Na₄Y₃BiTe₈ in R3̄m, No. 166; r2SCAN+rVV10; ΔE_hull: 4 meV/atom; atomisation energy per atom: 3.85 eV per atom; ρ: 5.24 g/cm³; ΔHf (incl. SOC): -1.316 eV per atom
Hf₄Ge₂CN in P3̄m1, No. 164; r2SCAN meta-GGA; reflectivity for light of wavelength 450 nm: 52 %; reflectivity for light of wavelength 550 nm: 49 %; reflectivity for light of wavelength 633 nm: 52 %; reflectivity for light of wavelength 650 nm: 52 %
RbHg₂F₈ in C2/m, No. 12; HSE06 hybrid DFT; largest absolute integrated magnetization in any Hg atomic sphere: 0.18 μB; largest absolute integrated magnetization in any F atomic sphere: 0.12 μB
alpha-alumina, zirconium-on-aluminum substitution; r2SCAN with HSE06 band edges; emission FWHM at 300 K for hole capture in charge state 0: 0.80 eV
MgCr₂O₆ in Amm2, No. 38; r2SCAN+U and HSE06; elastic constant C44: 11.3 GPa; elastic constant C55: 4.8 GPa; elastic constant C66: 23.9 GPa
B2 TiCo in Pm3̄m, No. 221; optB86b-vdW; second-order elastic constant C33: 248 GPa; second-order elastic constant C44: 64.8 GPa; second-order elastic constant C66: 64.8 GPa [expt.: C44 68 GPa (rectangular parallelepiped resonance)]
m-zirconia, hafnium-on-zirconium substitution neighboring a germanium-on-zirconium substitution; HSE06 hybrid DFT; net magnetic moment of the defect with charge +1: 1 μB; net magnetic moment of the defect with charge 0: 0 μB; net magnetic moment of the defect with charge -2: 0 μB
MnV(P2O7)2 in P1; r2SCAN+U; number of electrons in occupied 2p states per O atom: 5.0; barycentre of the filled part of the O 2p band referenced to the valence band edge Ev: -3.78 eV
Pt(111) on LaPO4(001) (monazite structure); r2SCAN+rVV10 with HSE06 band edges; barrier height ΦBn: 4.21 eV
MgLa₂SiO₆ in I4/m, No. 87, +2.4% equibiaxial strain in (001); r2SCAN meta-GGA; calculated E_gap: 4.2 eV
Fr₂ZrW₃O₁₂ in C2, No. 5, nitrogen-on-oxygen substitution, direct coordinates 0.13 0.69 0.69, Wyckoff symbol 4c; HSE06 hybrid DFT; (3+/2+) thermodynamic transition level above the valence band edge: 1.69 eV; (3+/2+) thermodynamic transition level below the conduction band edge: 2.70 eV
(101̄1) Zr₄AlC₃ surface in P6₃/mmc, No. 194, Al termination above Zr, Zr, C, ZrC, Al, C, Zr, Zr, Zr (out of ZrC), Zr, C, C, C and ZrC; r2SCAN meta-GGA; vacuum work function: 3.4 eV